Formula & Space group & Case & Functional & Calculated electronic band gap [eV] & measured \\
\hline
ordered Ba0.5Sr0.5 & Pm-3m & - & DFT-PBEsol & 0.00 & - \\
C19H18O & C2 & - & r2SCAN+rVV10 & 2.73 & - \\
ordered TiBr2.5I0.5 & Amm2 & - & HSE12s & 1.50 & - \\
RbAmO3 & Pm-3m & - & DFT-HSE06 & 2.40 & - \\
MgCu2GeTe4 & I-42m & +3% isotropic strain within the (001) plane & DFT-r2SCAN & 0.27 & - \\
Cu2Ag3Al4 & Fmm2 & - & DFT-r2SCAN & 0.00 & - \\
ZnS & P3m1 & +0.8% biaxial strain in the (0001) plane & GW (G₀W₀@PBE) & 3.28 & unstrained ZnS (β, zincblende, F-43m): band gap = 3.84 eV \\
Y2Ti3O9 & Pnma & - & DFT-r2SCAN & 2.75 & - \\
NaAl2S3I & Cm & fixed AgAl2S3I cell & TASK & 3.79 & - \\
RbAsBr4 & C2 & - & DFT-HSE06 & 3.20 & - \\
Mg2Ga2S5 & P-3m1 & -1% isotropic strain within the (0001) plane & r2SCAN+D3(BJ) & 2.00 & - \\
Mn2RhB2 & Cmmm & - & PBEsol+DMFT & 0.00 & - \\
In2PbCl2Br2 & C2/m & +1.2% isotropic strain within the (001) plane & DFT-HSE06 & 2.25 & - \\
CoNi & P4/nmm & 2/2 superlattice & DFT-PBEsol & 0.00 & - \\
SrHfO3 & Pnma & - & G0W0 with spin-orbit coupling & 6.47 & SrHfO3 (Pnma): band gap = 6.1 eV (film, spectroscopic ellipsometry) \\
ordered W0.5Mo0.5O3 & P2_1/c & - & DD-r2SCANH with spin-orbit coupling & 3.26 & - \\
BaNi(PO4)2 & C2/m & - & GW (G₀W₀@r2SCAN) & 2.09 & - \\
TiB3O6 & C2/c & - & DFT-r2SCAN & 1.14 & - \\
CsNbN2 & Fd-3m & - & DFT-HSE06 & 2.57 & - \\
LaAgW2O8 & C2/m & - & DFT-HSE06 & 4.47 & - \\
RbNpO3 & Pm-3m & - & DFT-r2SCAN & 0.00 & - \\
Ca2Mg2AlON3 & P3m1 & - & DFT-HSE06 & 2.30 & - \\
Hg3MoSe2F6 & P-1 & - & DFT-HSE06 & 1.71 & - \\
BiSbTe5 & Cm & -3% strain along [010], no Poisson relaxation & DD-r2SCANH & 0.65 & - \\